Ag₅Ti (space group P4/mmm), on the lattice of ZrAg5 by PBEsol+DMFT -> largest lasting magnetic moment of any d shell in the paramagnetic regime 0.725 μB, largest instantaneous d-shell moment m_inst 1.808 μB, effective mass enhancement 1.462
zinc-blende GaN (space group F4̄3m) by DFT-HSE06 -> computed minimum direct band gap 3.05 eV [lab value: band gap 3.28 eV]
O₂Sb (space group Pnna) by DFT-r2SCAN -> hole effective mass along a 1.7 m₀, hole effective mass along the c axis 6.2 m₀, hole effective mass along b 33 m₀
Ce2HfTiN5 (space group Cmc21) by DFT-r2SCAN -> shortest Ti–N distance 1.91 angstrom, shortest Hf–N distance 2.15 angstrom, shortest Ce–N distance 2.31 angstrom
SnGe2Si5 (space group I-42m) by DFT-PBEsol -> average volume per atom 22.2 A^3/atom
Ti₂Zn (space group P6₃/mmc), on the lattice of Ti2Al by DFT-PBEsol -> net spin moment 0.00 Bohr magnetons per atom
Hf2CuPd (space group Pmm2), 3 + 3 superlattice by DFT-PBEsol -> average volume per atom 17.0 A^3/atom
Pb2FeNbO6 (space group Fm-3m), +0.8% uniaxial strain along [110] by PBEsol+DMFT (remark: not the ground state) -> largest lasting magnetic moment of any d shell in the paramagnetic regime 4.680 μB, largest instantaneous d-shell moment m_inst 4.710 μB
OsRu₃Si₄ (space group R3) by DFT-r2SCAN -> net spin moment 0.00 Bohr magnetons per atom
Hf₂Te(001) (C2/m) with a RuO₂(100) (P4₂/mnm) overlayer by r²SCAN+rVV10 -> W_sep 2.42 J m⁻², shortest distance across the interface 1.92 angstrom, work function of RuO₂ minus that of Hf₂Te 2.30 eV
Ba₃Ge₄Zn₂, (110) surface slab, about 8 Å thick (on the ordered crystal's own axes), with Cd for the outermost Zn by DFT-r2SCAN -> work function 2.81 eV
RhPd2In6 (space group P-3m1) by DFT-r2SCAN -> 4d orbital population per Rh atom (occupied states) 8.5, mean energy of the filled rhodium 4d states measured from the Fermi level -2.21 eV, 4d orbital population per Pd atom (occupied states) 9.3, mean energy of the filled palladium 4d states measured from the Fermi level -3.41 eV, 5s orbital population per In atom (occupied states) 1.1, mean energy of the filled indium 5s states measured from the Fermi level -5.78 eV
monoclinic O₂Zr, yttrium–calcium defect pair (Y_Zr–Ca_Zr) by DFT-r2SCAN (remark: the host may rearrange around Ca_Zr–Y_Zr(-1)) -> (1-/3-) thermodynamic transition level above the valence band edge 0.85 eV
MgO₅Sn₂ (space group Cmcm), hydrogen at an interstitial site by r²SCAN with HSE06 band edges -> (1+/0) thermodynamic transition level above the valence band edge 3.55 eV, (1+/0) thermodynamic transition level below the conduction band edge 0.05 eV
N₂Ti₃Zn (space group P6₃/mmc) by PET-MAD-S 1.6 (machine-learned potential) -> average volume per atom 11.7 A^3/atom
2H-S₂W, +2% uniaxial strain along [11-20] by r²SCAN+D3(BJ) -> average transverse strain -0.367 %